Sc2PtSe (Cmcm)
functional: r2SCAN
nearest neighbours (Sc–Pt): 2.69 Å
nearest neighbours (Sc–Se): 2.74 Å

Ag2MgSiSe3S (Cm)
functional: r2SCAN
density: 4.61 g/cm³
energy above competing phases: 53 meV/atom
cohesive energy: 3.47 eV/atom

wurtzite-derived Zn2PN3
functional: r2SCAN
band gap's slope at 300 K: -0.48 meV/K
band gap's zero point shift: -328 meV
band gap's shift at 300 K: -403 meV
band gap's change from 0 to 300 K: -75 meV
mean electronic permittivity: 5.00

lithium hydride (Fm-3m)
functional: r2SCAN
electron Frohlich coupling: 1.17
electron polaron binding: 166 meV
electron polaron mass: 0.43 m_e
hole Frohlich coupling: 1.75
hole polaron binding: 250 meV
hole polaron mass: 0.95 m_e

NiAs-type barium oxide, temperature: 300
functional: Boltzmann equation in the hybrid HSE06
mean lattice thermal conductivity at 300 K by the Boltzmann equation in HSE06: 3.80 W/(m K)
lattice thermal conductivity in its worst direction at 300 K by the Boltzmann equation in HSE06: 3.62 W/(m K)
ratio of the best direction's lattice thermal conductivity to the worst's at 300 K by the Boltzmann equation in HSE06: 1.15
mean width of the phonons, as a share of their frequency, at 300 K by the Boltzmann equation in HSE06: 4.82 %
share of the lattice thermal conductivity that is tunnelling between modes at 300 K by the Boltzmann equation in HSE06: 5.39 %
observed: BaO (Fm-3m): thermal conductivity = 2.3 W/(m K) (300 K)

ordered Cs0.5K0.5TlF2 (P2/m)
functional: r2SCAN
mean Bader charge (Cs): 0.88 e
mean Bader charge (K): 0.88 e
mean Bader charge (Tl): 0.82 e
mean Bader charge (F): -0.85 e

lithium indium phosphate (R-3), holes
functional: r²SCAN+SOC
remark: The holes are so heavy that they may hop rather than move in bands, which the calculation assumes
highest power factor over relaxation time (300 K): 5.3 ×10¹⁰ W/(m K² s)
highest power factor over relaxation time (600 K): 5.8 ×10¹⁰ W/(m K² s)
highest power factor over relaxation time (900 K): 6.2 ×10¹⁰ W/(m K² s)

K2HfSb2O6 (P-3m1)
functional: r²SCAN+SOC
valence spin splitting: 0.00 meV
valence spin splitting coefficient α: 0.00 eV Å
conduction spin splitting: 0.00 meV
conduction spin splitting coefficient α: 0.00 eV Å

F5 O1 Rb1 Ru1 (P1)
functional: optB86b-vdW
density: 3.98 g/cm³
energy above competing phases: 60 meV/atom

F3 In1 Sn1 (Cm)
functional: r²SCAN+rVV10
layer thickness between outermost nuclei: 2.81 Å
layer spacing in the crystal: 5.21 Å
shortest contact between layers: 3.66 Å

Eu1 Ge2 In1 O7 (C2)
functional: r2SCAN
effective density of valence states at 300 K: 4.7e+20 per cm³
distance to the next valence band of its spin: 0.06 eV
distance to the valence top of the other spin: 0.47 eV

P1 Pt1 S1 (P213), (001) surface, 8.7 Å thick film
functional: r²SCAN+D3(BJ)
surface energy: 0.67 J/m2

La3 Mo1 O6 (R-3)
functional: r2SCAN
net magnetic moment: 0.00 μB/atom

ScRuRhGe (F-43m)
functional: r2SCAN
reflectance (450 nm): 42 %
reflectance (550 nm): 51 %
reflectance (633 nm): 53 %
reflectance (650 nm): 52 %

As3 Au1 O8 (C2/m)
functional: r2SCAN
remark: doubtful: two programs disagree under PBEsol
density: 5.268 g/cm³
lattice constant b: 5.218 Å
lattice constant c: 8.313 Å
β of the conventional cell: 99.01 °
mean distance from the Au site to its 2 nearest neighbours: 2.022 Å

HgInAsSe (R3m)
functional: r²SCAN+rVV10
states at Fermi level with spin-orbit coupling: 0.00 per eV per atom